First-principles data

* Ba₂NiO₆Pd (P3̄m1): r2SCAN (remark: doubtful) directional harmonic mean hole mass ⟨1/mh*⟩⁻¹ 2.209 m₀
* γ-In2Se3 (P61), at 600 K: r2SCAN+rVV10 median mean free path of heat-carrying phonons 30 nm, median group velocity of heat-carrying phonons 1.5 km s⁻¹, median relaxation time of heat-carrying phonons 18 ps
* β-AlGaO3/β-Al0.75Ga1.25O3 on β-AlGaO3(010): a dielectric-dependent hybrid+SOC (remark: this method failed a lab check: barrier for holes) barrier height for holes going from β-AlGaO₃ to β-Al₀.₇₅Ga₁.₂₅O₃ -0.0223 eV
* CSi (R3̄m): r2SCAN+rVV10 volume per atom 10.9 Å³ per atom [lab value: CSi (51-layer polytype, R3m): volume 10.34 Å³/atom (diffraction)]
* Cr₅Rh₆Sb (C2/m): r2SCAN shortest Cr–Rh bond length 2.63 Å, Cr–Cr nearest-neighbor distance 2.65 Å, shortest Rh–Sb bond length 2.70 Å
* BiFeIO6 (P-31c): r2SCAN Bi-site Vzz -4.71 ×10²¹ V/m², asymmetry parameter η of the Bi EFG tensor 0.00, Bi quadrupolar coupling constant CQ (absolute value) 48.1 MHz, frequency of the uppermost Bi NQR line 8.02 MHz, Fe-site Vzz 0.68 ×10²¹ V/m², asymmetry parameter η of the Fe EFG tensor 0.00
* ordered ZnTe₀.₇₅Se₀.₂₅ (P4̄3m), vacant selenium site: r2SCAN+rVV10 with HSE06 band edges (2+/0) charge transition level above the VBM 0.97 eV, (2+/0) charge transition level below the CBM 1.12 eV
* La₃P₂Se (Immm): r2SCAN+rVV10 bulk modulus 78 GPa
* Co₃Ga₂Ta (P3̄m1): r2SCAN unscreened Drude plasma energy 2.18 eV, lowest principal unscreened plasma frequency 2.06 eV, lowest volume plasmon energy Ep 16.83 eV, solar absorptance at zero transmittance 49 %, light transmittance τv of a 10 nm layer 21 %, hyperbolic spectral bandwidth Δ(ħω) 0.00 eV
* O₇Ta₂Zr (Pnna): r2SCAN bulk modulus 151 GPa
* In2SeS (P3m1): r2SCAN+rVV10 interlayer sliding barrier 1.80 meV/Å^2, interlayer sliding barrier (at the harder gap if there are two) 1.80 meV/Å^2
* MgFe3(P2O7)2 (P21/c): r2SCAN+U Fe 3d PDOS per atom integrated over occupied states 6.2, VBM-referenced center of mass of the occupied Fe 3d partial DOS -3.52 eV, P 3p PDOS per atom integrated over occupied states 1.0, VBM-referenced center of mass of the occupied P 3p partial DOS -6.96 eV, O 2p PDOS per atom integrated over occupied states 5.0, VBM-referenced center of mass of the occupied O 2p partial DOS -4.82 eV